DFT results

In5Ga in Cmmm; r²SCAN; gallium 4p occupation number per atom: 1.7; centroid of the occupied Ga 4p PDOS (E_F = 0): -3.39 eV
Au2TiTe6 in P-3m1; r2SCAN+D4, with faces that a learned potential relaxed and DFT didn't; E_f (5 nm NP, from slabs relaxed by MLIP, not DFT): -0.160 eV per atom
beta-Ca2SiO4, Mn_Ca, Wyckoff 4e, fractional coordinates (0.02, 0.0, 0.3), defect formation energy minimized over allowed chemical potentials; r2SCAN with HSE06 band edges (remark: further charges may be stable); formation energy in the +2 charge state with the Fermi level at the valence band maximum: -1.96 eV; formation energy in the -1 charge state with the Fermi level at the valence band maximum: 7.17 eV; formation energy in the -2 charge state with the Fermi level at the valence band maximum: 13.53 eV; formation energy in the -3 charge state with the Fermi level at the valence band maximum: 19.64 eV
Ho2O3 in Ia-3; r²SCAN; shear modulus G: 70.0 GPa; Young's modulus (Y): 183 GPa; Poisson's ratio (μ): 0.31; theoretical density: 8.61 g cm⁻³; B: 159 GPa; A_U: 0.12; vs measured: shear modulus 65.5 GPa (extrapolated to zero porosity, at room temperature, by sonic resonance, on a polycrystal), Young's modulus 172 GPa (ceramic, 298 K, extrapolated to zero porosity), Poisson's ratio 0.29 (293 K), density 8.41 g/cm³ (cubic, theoretical density), bulk modulus 155 GPa (powder, equation of state)